Simulation summary

When monoclinic BeB₂S₄ in Pc is calculated with HSEsol, the calculated min. direct gap is 3.72 eV, the crystallographic density D_x is 2.72 g cm⁻³ and the energy above the lowest-energy combination of other phases is 8 meV per atom. We ran hybrid DFT (HSE06) on cubic Cs₂InGaF₆ (cesium indium gallium fluoride) in Fm-3m and found that its calculated min. direct gap is 5.26 eV. We ran hybrid DFT (HSE06) on La2GeI2 in R-3m and found that its calculated min. direct gap is 0.71 eV. When Sr2As2O7 in C2/m is calculated with hybrid DFT (HSE06), the calculated min. direct gap is 5.64 eV. We ran hybrid DFT (HSE06) on monoclinic NaLuO₂ (sodium lutetium oxide) in C2/c and found that its calculated min. direct gap is 5.60 eV. We ran hybrid DFT (HSE06) on tetragonal K₂HgSe₄ (potassium mercury selenide) in I-42d and found that its calculated min. direct gap is 2.37 eV. We ran hybrid DFT (HSE06) on cubic TlBa₂NbO₆ (thallium barium niobium oxide) in Fm-3m and found that its calculated min. direct gap is 3.97 eV. We ran hybrid DFT (HSE06) on K2Au2SnS4 in P-1 and found that its calculated min. direct gap is 2.91 eV. When cubic MgGeF₆ in Fm-3m is calculated with hybrid DFT (HSE06), the calculated min. direct gap is 8.37 eV. We ran HSE06+D3 on monoclinic CuI (copper iodide) in C2/m and found that its calculated min. direct gap is 2.79 eV, its crystallographic density D_x is 6.32 g cm⁻³ and its energy above the lowest-energy combination of other phases is 35 meV per atom. In the lab, CuI (marshite, sphalerite type, F-43m) shows a density of 5.71 g/cm³ (299 K, X-ray diffraction). In the lab, CuI (γ, zincblende, F-43m) shows a band gap of 3.12 eV (direct). We ran hybrid DFT (HSE06) on orthorhombic CdBr₂·H₂O in Pnma and found that its calculated min. direct gap is 4.15 eV and its calculated SOC-corrected band gap is 3.95 eV. We ran hybrid DFT (HSE06) on Cs3LaI6 in P42/m and found that its calculated min. direct gap is 4.27 eV. We ran hybrid DFT (HSE06) on MnVO3 in P-1 and found that its calculated min. direct gap is 2.08 eV. We ran hybrid DFT (HSE06) on rhombohedral BaTiF₆ (barium titanium fluoride) in R-3m and found that its calculated min. direct gap is 6.84 eV. We ran hybrid DFT (HSE06) on orthorhombic BeGeN₂ in Pna2₁ and found that its calculated min. direct gap is 5.03 eV. Experiment gives BeGeN2 (Pmc21) a band gap of 4.9 eV (powder, diffuse reflectance). When triclinic NbXeBr₅ in P-1 is calculated with hybrid DFT (HSE06), the calculated min. direct gap is 2.65 eV. We ran hybrid DFT (HSE06) on RbTaSe3 in R3m and found that its calculated min. direct gap is 0.62 eV. When rhombohedral BaUO₄ (barium uranium oxide) in R-3m is calculated with hybrid DFT (HSE06), the calculated min. direct gap is 3.71 eV. When tetragonal CuCd₂InSe₄ (copper cadmium indium selenide) in I-4 is calculated with hybrid DFT (HSE06), the calculated min. direct gap is 1.02 eV. In experiments on CuCd2InSe4 (alloy, F-43m), the band gap is 1.05 eV. When tetragonal ZnS (zinc sulfide) in P4₂/mnm is calculated with hybrid DFT (HSE06), the calculated min. direct gap is 3.42 eV, the crystallographic density D_x is 3.85 g cm⁻³ and the energy above the lowest-energy combination of other phases is 44 meV per atom. Measurements on ZnS (cubic, F-43m) find a band gap of 3.68 eV (298 K). Measurements on ZnS (wurtzite, P63mc) find a density of 4.1 g/cm³ (300 K). When orthorhombic HgZn₂WN₄ (mercury zinc tungsten nitride) in Pmn2₁ is calculated with hybrid DFT (HSE06), the calculated min. direct gap is 2.76 eV. We ran hybrid DFT (HSE06) on monoclinic CaZrTeO₆ in Pc and found that its calculated min. direct gap is 4.59 eV. When monoclinic AcCdInO₄ (actinium cadmium indium oxide) in P2₁/c is calculated with DFT (r2SCAN), the calculated min. direct gap is 2.07 eV. We ran r²SCANh on orthorhombic CsAuO₂ (cesium gold oxide) in Immm and found that its calculated min. direct gap is 3.28 eV, its crystallographic density D_x is 6.12 g cm⁻³ and its energy above the lowest-energy combination of other phases is -118 meV per atom.